Calculations on the Zn 2p core level of wurtzite ZnSe (reference: zinc, in space group 194) with r²SCAN yield a core-level binding energy referenced to the VBM of 1021.25 eV, a core-level shift of -0.55 eV, an initial-state shift of -1.72 eV and a screening correction to the initial-state core-level shift of 1.17 eV.
Calculations on K2HgCl2F2 (Pbam) with r²SCAN yield an average Bader charge of K of 0.88 e, an average Bader charge of Hg of 1.06 e, an average Bader charge of Cl of -0.60 e and an average Bader charge of F of -0.81 e.
Calculations on fcc Pd with r²SCAN yield a directionally averaged linear thermal expansion coefficient α<sub>L</sub> at 100 K of 8.8 ppm/K, a directionally averaged linear thermal expansion coefficient α<sub>L</sub> at 200 K of 11.4 ppm/K, a directionally averaged linear thermal expansion coefficient α<sub>L</sub> at 300 K of 12.0 ppm/K, a directionally averaged linear thermal expansion coefficient α<sub>L</sub> at 400 K of 12.2 ppm/K, a directionally averaged linear thermal expansion coefficient α<sub>L</sub> at 500 K of 12.3 ppm/K and a directionally averaged linear thermal expansion coefficient α<sub>L</sub> at 700 K of 12.4 ppm/K. Experimentally, Pd (Fm-3m) has a linear thermal expansion coefficient of 11.8 10⁻⁶/K (fcc, 293 K).
Calculations on cubic copper molybdenum sulfide Cu<sub>3</sub>MoS<sub>4</sub> (P-43m, #215) with r²SCAN yield a real permittivity ε′ at 633 nm of 7.9 and an ε″(633 nm) of 3.6.
Calculations on electrons in rhombohedral zinc aluminum selenide Zn<sub>3</sub>Al<sub>2</sub>Se<sub>6</sub> (R3, #146) with r²SCAN+SOC yield a (PF/τ)_max (600 K, abs(S) ≥ 100 μV/K) of 4.6 ×10¹⁰ W/(m K² s) and a (PF/τ)_max (900 K, abs(S) ≥ 100 μV/K) of 9.8 ×10¹⁰ W/(m K² s).
With OFR2, we obtain for tetragonal intermetallic TiGa<sub>2</sub> (001) (I4<sub>1</sub>/amd, #141) (film 6.0 angstroms in thickness) (remark: doubtful: it includes the strain energy of another functional's geometry) a surface energy of 1.42 J m⁻².
Calculations on BaNiIn (C2/m) with r²SCAN yield a reflectance (λ = 450 nm) of 46 %, a reflectance (λ = 550 nm) of 49 %, a reflectance (λ = 633 nm) of 54 % and a reflectance (λ = 650 nm) of 54 %.
Calculations on Zr2C (R-3m) with r²SCAN yield a Zr 4d partial density of states at the Fermi level per eV per Zr atom of 0.69 and a C 2p partial density of states at the Fermi level per eV per C atom of 0.069.
Calculations on Li2CeMoF8 (P-1) with r²SCAN+U yield a mean Bader atomic volume of lithium of 3.1 Å^3, a mean Bader atomic volume of cerium of 18.1 Å^3, a mean Bader atomic volume of molybdenum of 12.7 Å^3 and a mean Bader atomic volume of fluorine of 14.4 Å^3.
Calculations on chalcopyrite AlCuSe<sub>2</sub> (I-42d, #122) with Boltzmann equation in r²SCAN yield an off-diagonal share of the lattice thermal conductivity at 300 K from r2SCAN Boltzmann transport of 1.99 %, a κ<sub>L</sub> anisotropy (max/min) at 300 K from the r²SCAN phonon BTE of 1.10, a smallest principal value of the lattice thermal conductivity tensor at 300 K from the Boltzmann transport equation with r²SCAN of 5.46 W m-1 K-1, a ⟨Γ/ω⟩ (phonon BTE, r2SCAN, 300 K) of 1.75 % and a Tr(κ<sub>L</sub>)/3 (r2SCAN, T = 300 K) of 5.64 W m-1 K-1.
With HSE, we obtain for F on N's site in amorphous Si3N4 (remark: this method failed its lab check in oxides; a learned potential made the glass; the carrier often lies away from the defect) a site-to-site standard deviation of the ε(+2/+1) transition level relative to the valence band maximum of 0.71 eV, a site-to-site standard deviation of the ε(+1/0) transition level relative to the valence band maximum of 0.42 eV and a site-to-site standard deviation of the ε(0/-1) transition level relative to the valence band maximum of 0.59 eV.
Calculations on orthorhombic intermetallic Mg<sub>8</sub>Ag<sub>2</sub>Ga (Immm, #71) with r²SCAN yield a CIE 1976 lightness of 91, a CIE a* of -1, a b* value of -1 and a CIELAB chroma of 2.
Calculations on orthorhombic chromium titanium oxide Cr<sub>2</sub>TiO<sub>5</sub> (Cmcm, #63) (for T = 300 K) with r²SCAN+U yield an upper cut-off frequency enclosing 50% of the integrated spectral thermal conductivity κ(ω) for 100 nm grains of 138 cm^-1 and an upper cut-off frequency enclosing 90% of the integrated spectral thermal conductivity κ(ω) for 100 nm grains of 323 cm^-1.
With r²SCAN, we obtain for ScHf2N2 (Immm) an imaginary part of the dielectric constant due to interband transitions at 3 eV of 12 and an imaginary part of the dielectric constant due to interband transitions at 5 eV of 6.0.
With r²SCAN+rVV10 with HSE06 band edges, we obtain for a missing Cd atom in tetragonal magnesium mercury cadmium selenide MgHgCd<sub>2</sub>Se<sub>4</sub> (I-42m, #121) (defect formation energy minimized over growth conditions) (remark: further charges may be stable) a formation energy with the Fermi level at midgap of 1.83 eV.
Calculations on orthorhombic intermetallic Mn<sub>3</sub>PdAl<sub>4</sub> (Pmmm, #47) with r²SCAN yield an elastic stiffness C44 of 62.9 GPa, an elastic stiffness C55 of 107 GPa and an elastic stiffness C66 of 115 GPa.
With PET-OMAD-S (machine-learned potential), we obtain for V2Al3 (C2/m) (+1% uniaxial strain along [001]) a lowest Γ-point phonon frequency excluding acoustic modes (imaginary reported as negative) of 197.8 cm^-1.
With r²SCAN+rVV10, we obtain for α-MnTe (P6<sub>3</sub>/mmc, #194) a site magnetic moment (max.) of 4.35 Bohr magnetons, a volume magnetization μ<sub>0M</sub> of 0.00 T and an energy advantage of parallel spin alignment over the best alternative arrangement of -163 meV per magnetic atom. When MnTe (P63/mmc) is measured, the ordered moment is 4.35 μB (single crystal, for Mn, single-crystal neutron diffraction at 90 K).
With r²SCAN+rVV10, we obtain for trigonal cesium strontium calcium chloride Cs<sub>3</sub>Sr<sub>2</sub>CaCl<sub>9</sub> (P-3m1, #164) an average Bader charge of Cs of 0.89 e, an average Bader charge of Sr of 1.61 e, an average Bader charge of Ca of 1.59 e and an average Bader charge of Cl of -0.83 e.
Calculations on tetragonal gadolinium zirconium antimonide GdZrSb (I4/mmm, #139) with r²SCAN+rVV10 yield an absorption cross section per particle volume (C<sub>abs</sub>/V) for a small sphere immersed in water, 400 to 700 nm of 17 μm²/μm³ and an absorption cross section per particle volume (C<sub>abs</sub>/V) for a small sphere immersed in water, 700 to 1350 nm of 7.4 μm²/μm³.
Calculations on triclinic C<sub>26</sub>H<sub>38</sub>N<sub>4</sub>NiO<sub>4</sub> (P-1, #2) with r²SCAN+rVV10 yield a principal component of the electric field gradient at the nickel site of 8.05 ×10²¹ V/m², a η<sub>Q</sub>(Ni) of 0.40, a magnitude of e²qQ/h at the Ni site of 31.5 MHz and a highest zero-field quadrupole resonance frequency of the Ni nuclei of 16.2 MHz.
Calculations on orthorhombic intermetallic Mn<sub>5</sub>Co (Cmmm, #65) with SOGGA yield a calculated band gap of 0.00 eV.
With r²SCAN+rVV10 with HSE06 band edges, we obtain for a missing Sc atom in triclinic ScPSe<sub>3</sub>S (P-1, #2) (defect formation energy minimized over growth conditions) an E<sub>f</sub>(q = +3, E<sub>F</sub> = E<sub>VBM</sub>) of 1.07 eV, an E<sub>f</sub>(q = +2, E<sub>F</sub> = E<sub>VBM</sub>) of 0.99 eV, an E<sub>f</sub>(q = +1, E<sub>F</sub> = E<sub>VBM</sub>) of 1.13 eV, an E<sub>f</sub>(q = 0, E<sub>F</sub> = E<sub>VBM</sub>) of 1.89 eV, an E<sub>f</sub>(q = -1, E<sub>F</sub> = E<sub>VBM</sub>) of 2.72 eV and an E<sub>f</sub>(q = -2, E<sub>F</sub> = E<sub>VBM</sub>) of 4.27 eV.
Calculations on cubic intermetallic IrPdZnGa (F-43m, #216) with r²SCAN yield a Fermi-level density of states g(E<sub>F</sub>) in the presence of SOC of 0.39 per eV per atom.
With r²SCAN, we obtain for rhombohedral intermetallic Ba<sub>2</sub>Zn<sub>15</sub>Ga<sub>2</sub> (R-3m, #166) a principal component of the electric field gradient at the barium site of 0.58 ×10²¹ V/m², a η<sub>Q</sub>(Ba) of 0.00, a magnitude of e²qQ/h at the Ba site of 3.34 MHz, a highest zero-field quadrupole resonance frequency of the Ba nuclei of 1.67 MHz, a principal component of the electric field gradient at the gallium site of -5.23 ×10²¹ V/m² and a η<sub>Q</sub>(Ga) of 0.00.
With r²SCAN, we obtain for Ti4Ru3Cu (Pmmm) an elastic stiffness C11 of 367 GPa, an elastic stiffness C12 of 138 GPa, an elastic stiffness C13 of 134 GPa, an elastic stiffness C22 of 321 GPa, an elastic stiffness C23 of 140 GPa and an elastic stiffness C33 of 326 GPa.
With PET-OMat-S (machine-learned potential), we obtain for hexagonal niobium selenide Nb<sub>3</sub>Se<sub>4</sub> (P6<sub>3</sub>/m, #176) a mean atomic volume of 22.4 Å³/atom. When Nb3Se4 (P63/m) is measured, the volume is 21.48 Å³/atom (diffraction).
Calculations on rhombohedral strontium iron oxide Sr<sub>3</sub>Fe<sub>2</sub>O<sub>8</sub> (R-3m, #166) with r²SCAN+U yield a principal component of the electric field gradient at the iron site of -11.6 ×10²¹ V/m² and a η<sub>Q</sub>(Fe) of 0.00.
With vdW-DF-C09, we obtain for Ta3V3Se4 (Amm2) a DOS near E<sub>F</sub> (about ±0.4 eV) of 0.813 states/eV per atom.
With r²SCAN, we obtain for trigonal SnBaTeO<sub>6</sub> (P-31c, #163) (for T = 600 K) a κ<sub>lat</sub> of 3.1 W m-1 K-1, a lattice thermal conductivity without isotope scattering of 3.2 W m-1 K-1, a lattice thermal conductivity κ<sub>L</sub> for 100 nm grains of 2.7 W m-1 K-1, a thermal diffusivity due to phonons of 1.3 mm²/s, a volumetric specific heat at constant volume of 2.40 MJ/(m³ K) and an anharmonic phonon linewidth as a percentage of phonon frequency (weighted by heat capacity) of 2.4.
Calculations on monoclinic thallium mercury neptunium oxide Tl<sub>2</sub>HgNp<sub>3</sub>O<sub>12</sub> (C2/m, #12) with r²SCAN yield a Np 6d orbital occupancy per atom of 1.7, a VBM-referenced center of mass of the occupied Np 6d partial DOS of -3.87 eV, a Np 5f orbital occupancy per atom of 3.6, a VBM-referenced center of mass of the occupied Np 5f partial DOS of -2.28 eV, an O 2p orbital occupancy per atom of 4.5 and a VBM-referenced center of mass of the occupied O 2p partial DOS of -2.66 eV.
Calculations on CaGeIrO6 (P-31c) with r²SCAN yield a mean atomic volume of 12.3 Å³/atom.